Computed values

## KBa2Cr2F11 (I4/mmm)
r2SCAN+U results
2p-projected electron count per F site in the occupied bands: 5.7
mean energy of the filled fluorine 2p states measured from the valence band edge: -3.47 eV

## Dy3Si2O6Cl5 (C2/m)
r2SCAN shifted to the HSE06 gap results
long-wavelength limit of the optical refractive index n_∞: 1.73
high-frequency relative permittivity: 3.00
optical constant n at 589 nm: 1.75
long-wavelength Δn: 0.047
589 nm birefringence: 0.052
ν_d: 47

## crystalline Ta3ZrN4 on amorphous HfO2
r2SCAN with HSE06 band edges results
remark: a learned potential made the glass; doubtful
Φ_Bp: 3.351 eV

## K5HF4 (R-3m)
DFT (r2SCAN) results
E_hull: 3 meV per atom
atomization energy per atom: 3.41 eV per atom
crystal density: 2.34 g cm⁻³

## Cu2MgGaS4 (I-42m)
DFT (r2SCAN) results
optical dielectric constant (real part, 633 nm): 3.2
imaginary part of the dielectric constant at a wavelength of 633 nm: 1.3

## CaIn2S3O (Cm), lattice parameters set to CaBi2S3O values
DFT (PBEsol) results
theoretical band gap: 1.28 eV

## olivine-type Mg2SiS4 (Pnma), Si vacancy, in the growth that favours it most
r2SCAN with HSE06 band edges results
remark: further charges may be stable
ΔE_f(q = -3) with the Fermi energy at the VBM: 9.94 eV
ΔE_f(q = -4) with the Fermi energy at the VBM: 13.07 eV

## BaZn(BO3)F (P-6), conduction-band electrons
r2SCAN + spin-orbit coupling results
maximum S²σ/τ at room temperature: 2.9 ×10¹⁰ W/(m K² s)
maximum S²σ/τ at 600 K: 8.1 ×10¹⁰ W/(m K² s)
maximum S²σ/τ at 900 K: 14 ×10¹⁰ W/(m K² s)

## CuAu-I ordered InGaAs2 (P-4m2)
hybrid DFT (HSE06) results
enthalpy of formation: -0.38 eV per atom

## P63/mmc Ti(0001) on Pm-3m FeNi3(111)
r2SCAN+rVV10 results
ideal work of separation (W_sep): 5.28 J/m2
shortest interatomic distance across the interface: 2.38 Å

## KSH (P21/m)
DFT (r2SCAN) results
K rms displacement from equilibrium along a, ⟨u_a²⟩^(1/2), at 298 K: 0.177 Å
rms displacement u_rms of K along [010] at T = 298 K: 0.181 Å
root mean square atomic displacement (K, ∥ c, 298 K): 0.173 Å
H rms displacement from equilibrium along a, ⟨u_a²⟩^(1/2), at 298 K: 0.253 Å
rms displacement u_rms of H along [010] at T = 298 K: 0.316 Å
root mean square atomic displacement (H, ∥ c, 298 K): 0.275 Å

## Nd2CuGe2O8 (Cm)
r2SCAN+U results
4p-projected electron count per Ge site in the occupied bands: 1.0
mean energy of the filled germanium 4p states measured from the valence band edge: -4.26 eV
2p-projected electron count per O site in the occupied bands: 5.0
mean energy of the filled oxygen 2p states measured from the valence band edge: -2.53 eV

## rhombohedral cobalt zirconium hexafluoride
r2SCAN+U results
atomic volume: 15.1 Å³ per atom
lab value: volume 15.07 Å³/atom (diffraction)

## Ir(100) contact to monolayer h-BN
r2SCAN+rVV10 with HSE06 band edges results
Φ_Bn: 3.705 eV
Φ_Bp: 1.916 eV

## Mg2Ag5Al3 (C2/m)
DFT (r2SCAN) results
resistivity–mean free path product along the worst axis: 18.3 ×10⁻¹⁶ Ω m²

## film of ScB12 on c-BN(001)
r2SCAN with HSE06 band edges results
remark: this method failed its lab check
Φ_Bn: 3.32 eV
Φ_Bp: 2.46 eV

## RbTlBr2 (P4/mmm)
r2SCAN+rVV10 results
bulk modulus B_0: 24 GPa

## Y3RhAl3Sn2 (P-62m)
MS-B86bl results
atomic volume: 21.9 Å³ per atom

## rhombohedral double perovskite Ba2BiSbO6(10-14)/cubic CdSe(110) heterostructure
r2SCAN+rVV10 with HSE06 band edges results
barrier height for holes going from Ba2BiSbO6 to CdSe: -0.796 eV
barrier height for electrons going from CdSe to Ba2BiSbO6: 0.515 eV

## La2Cu3Zn6 (P-62m)
DFT (r2SCAN) results
interband ε_2 at 3 eV: 10
interband ε_2 at 5 eV: 5.0

## Cu5Al3 (Cmmm)
DFT (r2SCAN) results
average Bader charge of Cu: -0.95 e
average Bader charge of Al: 1.58 e

## C6H6N4NiS2 (P212121)
r2SCAN+rVV10 results
local magnetic moment on Ni: 1.58 Bohr magnetons

## Pd5Te4 (P2/c)
r2SCAN+rVV10 results
magnetic moment: 0.00 μB per atom

## ZnInGa3ON4 (R3m)
r2SCAN+rVV10 results
rigidity modulus: 72 GPa
Young's modulus (Y): 191 GPa